The ionization energy is 900 kJ/mol for Be, 1521 kJ/mol for Ar, 731 kJ/mol for Ag, 566 kJ/mol for Tb, 520 kJ/mol for Li, 814 kJ/mol for Os, 1008 kJ/mol for I, 659 kJ/mol for Ti, 737 kJ/mol for Ni and 479 kJ/mol for Lr.